DFT results

r2SCAN meta-GGA run on Fe2Sb (I4/mmm, no. 139) finished: E above hull = 31 meV per atom, cohesive energy of the solid = 3.93 eV per atom, total DOS at the Fermi energy = 0.43 per eV per atom, band-structure Sommerfeld coefficient γ_band = 3.06 mJ/(mol K²), calculated density = 7.88 g/cm^3, spin-orbit-corrected formation energy per atom = 0.034 eV per atom
r2SCAN meta-GGA run on PuTl6O12 (R-3, no. 148) finished: E above hull = 37 meV per atom, cohesive energy of the solid = 3.77 eV per atom, total DOS at the Fermi energy = 0.08 per eV per atom, band-structure Sommerfeld coefficient γ_band = 3.8 mJ/(mol K²), calculated density = 10.11 g/cm^3, spin-orbit-corrected formation energy per atom = -1.147 eV per atom
r2SCAN meta-GGA run on CoThC2 (Amm2, no. 38) finished: E above hull = 0.0 meV per atom, cohesive energy of the solid = 6.80 eV per atom, total DOS at the Fermi energy = 0.48 per eV per atom, band-structure Sommerfeld coefficient γ_band = 4.52 mJ/(mol K²), calculated density = 9.96 g/cm^3, spin-orbit-corrected formation energy per atom = -0.331 eV per atom [observed: Sommerfeld coefficient = 8.4 mJ/(mol K²) (from the heat capacity, on a polycrystal)]
r2SCAN meta-GGA run on Al7Cu2Sc3 (R-3m, no. 166) finished: E above hull = 16 meV per atom, cohesive energy of the solid = 4.21 eV per atom, total DOS at the Fermi energy = 0.43 per eV per atom, band-structure Sommerfeld coefficient γ_band = 12.0 mJ/(mol K²), calculated density = 3.72 g/cm^3